compound; symmetry; case; experiment; theory; result
Ac₂MnIrO₈; P1̄, #2; -; -; HSE06; computed lowest direct bandgap 1.12 eV
Li₃AuHg₂In₃; P6̄2m, #189; -; -; r2SCAN; "real part of the dielectric function at 633 nm -8.7; imaginary part of the dielectric function at 633 nm 22"
Ba₂MnZrS₅; Cmc2₁, #36; -; -; r2SCAN+rVV10 shifted to the HSE06 gap; "computed absorption onset relative to the band gap 0.42 eV; direct absorption onset at α = 10 μm⁻¹ 2.99 eV; optical absorption coefficient for vertical transitions at a wavelength of 589 nm 1.0 per μm; limiting efficiency of a 0.5-micrometre-thick solar cell based on the direct absorption spectrum 17.4 %"
W₂MnFe₃; R3̄m, #166; -; -; r2SCAN; "W 5d projected DOS at the Fermi level (states/eV per W atom) 0.79; Mn 3d projected DOS at the Fermi level (states/eV per Mn atom) 0.59; Fe 3d projected DOS at the Fermi level (states/eV per Fe atom) 0.65"
KBrF₆ (potassium hexafluorobromate(V)); R3̄m, #166; -; -; r2SCAN; "electron effective mass in the ab plane 6.9 m0; electron effective mass along c 2.8 m0"
ScH₂I (010); Pcca, #54; -; -; r2SCAN; E_surf 0.02 J m-2
Sc₂Pt₂Au; P4/mbm, #127; -; -; r2SCAN; "Sc-site V_zz 3.37 ×10²¹ V/m²; η of the EFG at Sc 0.08; Sc quadrupolar coupling constant C_Q (absolute value) 17.9 MHz; Sc NQR frequency ν_NQR (highest line) 3.84 MHz"
ordered MnSi₀.₅Ge₀.₅; P2₁, #4; -1.6% biaxial strain in the (001) plane; unstrained MnSi0.5Ge0.5 (alloy, B20 cubic chiral, P213): saturation moment per atom 0.5 μB (high-field magnetization); PBEsol; net magnetic moment μ 0.48 Bohr magnetons per atom
Na₈Li(CN₂)₃(N₃)₃; Pm3̄m, #221; -; -; r2SCAN; ε_s 8.7
L12 VRh₃; -; +1.6% biaxial strain in the (111) plane; -; M06-SX; computed E_gap 0.00 eV
Cu₂GeSe₃ (copper germanium selenide); Cm, #8; -; -; r2SCAN; density of electronic states g(E) within roughly 0.4 eV on either side of the Fermi level 0.387 states/eV per atom
Hg₂AlSbCl₄; Pbcn, #60; -; -; r2SCAN+rVV10; "energy above the hull (EAH) 0.0 meV/atom; cohesive energy E_c 2.81 eV per atom; density ρ 4.97 g/cm³; ΔH_f (incl. SOC) -1.154 eV per atom"
Ga₂AlAs₃; P3m1, #156; on the lattice of Ga2AlP3; -; TASK; computed minimum direct energy gap 2.648 eV
Sr₆Y₂Ga₄O₁₅; C2, #5; -; -; r2SCAN; "occupation n_2p per O atom 5.1; occupied O 2p band centre relative to the VBM -1.34 eV"
FrOsF₆; R3̄m, #166; -; -; PBEsol; bulk modulus B_0 12 GPa
rutile stannic oxide; P4₂/mnm, #136; Al_Sn; -; HSE06; "net magnetic moment of the defect with charge +1 2 μB; net magnetic moment of the defect with charge 0 1 μB; net magnetic moment of the defect with charge -1 0 μB"